First-principles data

Ba2Ca4Sr3Mg3 (C2/m) by DFT (r2SCAN) -> electronic density of states near the Fermi level (within about 0.4 eV) 1.034 states/eV per atom, frequency of the highest optical mode at Γ in the computed cell 179.7 1/cm, energy relative to the composition-weighted average of Ba2SrMg and Ca2SrMg in their P4/mmm forms 11.05 meV per atom
α-tin monoxide (P4/nmm, tetragonal), In_Sn–K_Sn by hybrid DFT (HSE06) -> E(0/2−) - E_VBM 0.14 eV, E_CBM - E(0/2−) 0.48 eV
La9Mn2Sn3 (P-3m1, trigonal) by SG4 -> average volume per atom 29 Å³/atom
CaF2 (Fm-3m), F 1s core level, reference: LiF, in space group 225 by DFT (r2SCAN) -> binding energy shift ΔE_B -0.40 eV, ΔBE (initial-state contribution) 0.11 eV, final-state contribution to the CLS -0.52 eV
Zr3RuZn2 (P-3m1, trigonal) by DFT (r2SCAN) -> unscreened plasma energy of the conduction electrons 2.12 eV, smallest principal Drude plasma energy ħω_p 1.83 eV, energy of the lowest plasmon mode 16.38 eV, quasi-static Q_LSPR (−ε_1/ε_2) at 633 nm 0.07, absorptance averaged over the solar spectrum in the opaque limit 42 %, visible transmittance T_vis at a film thickness of 10 nm 22 %
Pd2Se3 (Cmcm, orthorhombic), 2D slab, 3-layer slab by PET-OMAD-S+D3(BJ) (machine-learned potential) -> cleavage energy 0.7 J m-2
tetragonal AgGaS2(101) on tetragonal CuInS2(101) by r2SCAN+rVV10 (remark: not checked against measurements) -> hole barrier from the film into the substrate -0.75 eV, electron barrier from the substrate into the film 0.48 eV
CsCl-type uranium arsenide by SevenNet-l3i5 (machine-learned potential) -> aggregate compressional wave velocity V_P 3.387 km s⁻¹, polycrystalline transverse sound velocity 1.516 km s⁻¹, Θ_D (elastic) 182.6 K
amorphous SnInGeOx (Sn:In:Ge = 50:30:20) by r2SCAN+rVV10 (remark: a learned potential made the glass) -> Cahill minimum lattice thermal conductivity at room temperature 0.92 W m⁻¹ K⁻¹, Cahill–Pohl κ_min in the high-temperature limit 1.0 W m⁻¹ K⁻¹, longitudinal sound velocity 4.97 km s⁻¹, transverse sound velocity 2.57 km s⁻¹
Rb2Bi2(SeO3)3F2 (Cm, monoclinic), point defect O_i by r2SCAN with HSE06 band edges (remark: further charges may be stable) -> unpaired-electron count n_unp at a net charge of +1 1, unpaired-electron count n_unp at a net charge of 0 0.00, unpaired-electron count n_unp at a net charge of -2 0.00
La2AlTe (C2/m), temperature: 300 by Boltzmann equation in r2SCAN (remark: without scattering by electrons or spins; metallic, and in good metals electrons carry most of the heat; the lattice part leaves out scattering by electrons, so may be too high) -> directionally averaged lattice thermal conductivity κ_L at room temperature from the r2SCAN phonon BTE 1.29 W m⁻¹ K⁻¹, smallest principal value of the lattice thermal conductivity tensor at room temperature from the Boltzmann transport equation with r²SCAN 1.25 W m⁻¹ K⁻¹, lattice thermal conductivity anisotropy ratio κ_max/κ_min at room temperature (BTE, r2SCAN) 1.10
Zn2CrSbO6 (P2_1/m, monoclinic) by r2SCAN+U -> [10−1] hole mass 3.7 m₀, m*_h (2° off [101]) 5.2 m₀, b-axis hole effective mass 5.6 m₀
MgGa2SiN4 (I-42m, tetragonal), point defect V_N by r2SCAN with HSE06 band edges -> emission linewidth at room temperature for hole capture by the 0 charge state 0.54 eV
ferroelectric LiNbO3 (R3c) by DFT (r2SCAN) -> average volume per atom 11 Å³/atom [observed: volume = 10.62 Å³/atom (293 K, diffraction)]
Ti2Mn2Co2AlGe (P-4m2, tetragonal), with the lattice vectors of Ti2Mn2Ir2AlGe by PBEsol+DMFT -> calculated bandgap 0.0 eV
a-CaMgO2/ML MoS2 by dielectric-dependent PBE0 (remark: a learned potential made the glass; this method failed its lab check) -> calculated electronic band gap of the insulating layer 5.274 eV
FeCo5Ir6 (P2/m) by DFT (r2SCAN) -> average volume per atom 13 Å³/atom
NaSnVCl6 (P-31c), 119Sn Mössbauer spectrum by r2SCAN+rVV10 -> Sn isomer shift relative to CaSnO3 or SnO2 4.34 mm/s, nuclear quadrupole splitting of Sn -0.01 mm/s, electric field gradient V_zz at Sn 0.069 ×10²¹ V/m², electric field gradient asymmetry η at the tin nucleus 0.00
MgScPt (Cmcm) by DFT (r2SCAN) -> electronic density of states near the Fermi level (within about 0.2 eV) 0.592 states/eV per atom, Drude plasma energy ħω_p averaged over directions 4.461 eV, product of resistivity and electron mean free path, averaged over directions 13.06 10⁻¹⁶ Ω m²
3R-lithium titanium disulfide by r2SCAN + SOC -> μ_orb of Ti (spins ∥ c) -0.013 μ_B, orbital moment μ_L of Ti for spins parallel to the a axis -0.016 μ_B
phosphosiderite (FePO4·2H2O) by r2SCAN+U -> Pugh's ductility index (B/G) 1.85, longitudinal sound velocity 6.49 km s⁻¹, transverse elastic wave velocity v_t 3.64 km s⁻¹, average sound velocity 4.05 km s⁻¹, Θ_D 570 K, minimal lattice thermal conductivity (k_min) 1.7 W m⁻¹ K⁻¹
Ba3In2P4 (C2/c, monoclinic), point defect O_P, 8f site at (0.16, 0.09, 0.57) by r2SCAN+rVV10 with HSE06 band edges -> unpaired-electron count n_unp at a net charge of +1 0.00, unpaired-electron count n_unp at a net charge of 0 1, unpaired-electron count n_unp at a net charge of -1 0.00
Cs5ZrTiF13 (P3m1) by hybrid DFT (HSE06) -> calculated bandgap 4.7 eV
copper(I) sulfate (C2/c, monoclinic), 300 K by DFT (r2SCAN) -> median speed of the phonons responsible for heat conduction along the easiest heat-flow direction 1.7 km s⁻¹
Mg3Pd2Zn (Cmmm, orthorhombic) by DFT (r2SCAN) -> electronic density of states near the Fermi level (within about 0.2 eV) 0.311 states/eV per atom
LiLa4AgO8 (Cmmm) by DFT (r2SCAN) -> m*_DOS (electrons) 3.1 m₀, conduction-band effective DOS at room temperature 1.4e+20 per cm³, spacing of the two lowest CBs 3.63 eV, hole effective mass 2.2 m₀, m_dh* 5.0 m₀, N_v at room temperature 2.8e+20 per cm³
BaAu2In2 (C2/m, monoclinic) by DFT (r2SCAN) -> Fermi-level DOS including spin-orbit effects 0.50 per eV per atom
tetragonal Fe2B(001)/rhombohedral RhF3(01-12) stack by r2SCAN+rVV10 -> minimum interfacial distance 1.96 Å, interface dipole -2.56 eV
bulk Janus 3R-molybdenum sulfide selenide by DFT (r2SCAN) -> single-axis r.m.s. amplitude of vibration of S at 0 K 4.5 pm, single-axis r.m.s. amplitude of vibration of S at room temperature 7.6 pm, single-axis r.m.s. amplitude of vibration of Se at 0 K 3.7 pm, single-axis r.m.s. amplitude of vibration of Se at room temperature 7.5 pm, single-axis r.m.s. amplitude of vibration of Mo at 0 K 3.2 pm, single-axis r.m.s. amplitude of vibration of Mo at room temperature 6.6 pm
PtCr2O8 (C2/m, monoclinic), free holes by r2SCAN + SOC (remark: The undoped crystal's own electrons and holes change the coefficient by 10 μV/K or more up to 10¹⁹ per cm³ at 900 K, and the second set's often at heavier doping and lower temperature too. Those values, of which some even have their sign reversed, hang on the gap, and on giving electrons and holes the same relaxation time. r2SCAN usually makes a gap too narrow. HSE06 gives these bands a gap of 2.12 eV) -> thermoelectric power at 900 K and a carrier density of 1e+18 cm⁻³ -15 μV K⁻¹, thermoelectric power at 900 K and a carrier density of 1e+19 cm⁻³ 520 μV K⁻¹, thermoelectric power at 900 K and a carrier density of 1e+20 cm⁻³ 386 μV K⁻¹, thermoelectric power at 900 K and a carrier density of 1e+21 cm⁻³ 186 μV K⁻¹
NiRu2Ir3 (C2/m, monoclinic) by DFT (r2SCAN) -> volume-specific absorption cross-section σ_abs/V of a small sphere in H₂O (400–700 nm) 6.7 μm²/μm³, volume-specific absorption cross-section σ_abs/V of a small sphere in H₂O (700–1350 nm) 1.6 μm²/μm³
Ti5NbMn4 (P4/mmm, tetragonal) by DFT (r2SCAN) -> rigidity modulus 48 GPa